Task: estimate the r2SCAN+rVV10 result for ScI2 (scandium diiodide) [P-3m1].
Answer: width of the clear window above the lowest plasmon 1.72 eV, width of the hyperbolic range of photon energy 1.22 eV, chroma C* 13, lightness L* 37, redness a* -1 and yellowness b* -13

Measurements on NaHF2 (R-3m) find a = 3.474, c = 13.75 Å (diffraction) and a density of 2.14 g/cm³.
Task: estimate the r2SCAN result for NaHF2 [R-3m].
Answer: lattice constant c 13.75 Å, density 2.248 g/cm³ and mean distance to the nearest neighbour 1.422 Å

Task: estimate the HSE06 result for CsTaSe5 (cesium tantalum selenide) [Cmc2_1].
Answer: calculated band gap 1.38 eV

Q: What does LDA give for Ni2H (nickel hydride) [R-3m] (uniaxial strain ∥ [0001]: -0.5%)?
A: The magnetic moment is 0.12 μB/atom.

Q: What does r2SCAN give for intermetallic LiCaAl4 [R-3m]?
A: The volume is 19.8 Å³/atom.

Experimentally, LiFe2F6 (P42nm) has a Néel temperature of 105 K (by neutron diffraction, on a powder).
Q: What does r2SCAN linear response, Monte Carlo give for trirutile LiFe2F6 [P4_2nm]?
A: The Néel temperature by linear response is 197 K.

Task: estimate the r2SCAN+rVV10 result for TlTe2 (thallium telluride) [C2/c].
Answer: formation energy -0.13 eV/atom

Q: What does r2SCAN give for the (001) surface of ScInF6 [P2/c] (against: InP)?
A: The surface semilocal ionisation energy is 11.16 eV and the surface semilocal electron affinity is 4.73 eV.

Task: estimate the r2SCAN result for intermetallic La2Co [I4/mcm].
Answer: density 6.66 g/cm³, cohesive energy 4.14 eV/atom and states at Fermi level 0.70 per eV per atom

As measured, YB2 (P6/mmm) has a volume of 12.12 Å³/atom (diffraction).
Task: estimate the PBEsol result for AlB2-type yttrium diboride.
Answer: volume 11.8 Å³/atom

Task: estimate the MACE-MPA-0 (machine-learned potential) result for Be (beryllium) [P6_3/mmc] (uniaxial strain ∥ [0001]: -2.4%).
Answer: energy relative to the unstrained cell 4.684 meV/atom and uniaxial stress, positive in tension -8.224 GPa

When K2SiF6 (Fm-3m) is measured, the volume is 14.99 Å³/atom (diffraction).
Q: What does r2SCAN give for hieratite (potassium hexafluorosilicate)?
A: The volume is 14.5 Å³/atom.

Task: estimate the PBE result for ZrRe3B4 (zirconium rhenium boride) [P6_3/m].
Answer: density 13.16 g/cm³, energy above competing phases 147 meV/atom, cohesive energy 7.25 eV/atom and states at Fermi level 0.38 per eV per atom

Q: What does a calculation of effective masses (r2SCAN on HSE06+D3's structure, without spin-orbit coupling) give for TlInI2 (thallium indium iodide) [Amm2]?
A: The hole mass in the lightest direction is 0.41 mₑ, the hole mass in the heaviest direction is 0.66 mₑ, the density-of-states mass of the holes is 0.76 mₑ, the holes' distance to the next band at their edge is 1.05 eV and the holes' least distance to the next band, among the states near their edge is 0.92 eV.

Q: What does r2SCAN+U give for AgFe2O4 (silver iron oxide) [C2/m]?
A: The formation energy is -1.14 eV/atom.

Task: estimate the r2SCAN result for Ca2PbI6 (calcium lead iodide) [R-3m].
Answer: holes' distance to the next band at their edge 0.54 eV, electrons' least distance to the next band, among the states near their edge 0.64 eV, holes' least distance to the next band, among the states near their edge 0.31 eV and mean hole mass within the layers in r2SCAN 2.31 mₑ

Task: estimate the PBE result for inverse Heusler Mn2CoSi.
Answer: density of states within about 0.2 eV of the Fermi level 0.752 states/eV per atom, mean Fermi velocity 1.374 10⁵ m/s, spin polarisation near the Fermi level 99.55 % and largest spin moment on one atom 2.529 μB

Q: What does LDA give for wurtzite boron phosphide?
A: The hole mass (harmonic mean over directions) is 0.366 m_e.

Q: What does r2SCAN+rVV10 give for In5N3 [P3m1]?
A: The density is 6.98 g/cm³, the cohesive energy is 3.52 eV/atom and the states at Fermi level is 0.176 per eV per atom.

When Li3Sb (Fm-3m) is measured, the smallest direct gap is 3.1 eV (film, optical).
Task: estimate the PBE+D3(BJ) result for cubic lithium antimonide (1.5 GPa).
Answer: calculated smallest direct gap 3.057 eV

Q: What does r2SCAN+U give for NiHfCl6 (nickel hafnium chloride) [R-3]?
A: The shear modulus is 25.3 GPa and the Young's modulus is 60 GPa.

Task: estimate the r2SCAN result for intermetallic TaMnFeRu [F-43m].
Answer: density 11.58 g/cm³, cohesive energy 5.69 eV/atom and states at Fermi level 0.90 per eV per atom

Q: What does PBEsol give for GaAl2P3 [P3m1]?
A: The calculated smallest direct gap is 2.023 eV.

Q: What does r2SCAN give for Lu2UO6 [Immm]?
A: The mean lattice thermal conductivity with one isotope of each element at 300 K by the Boltzmann equation in r2SCAN is 8.24 W/(m K) and the share of the heat-carrying phonons' scattering that is by four-phonon collisions at 300 K by the Boltzmann equation in r2SCAN is 5 %.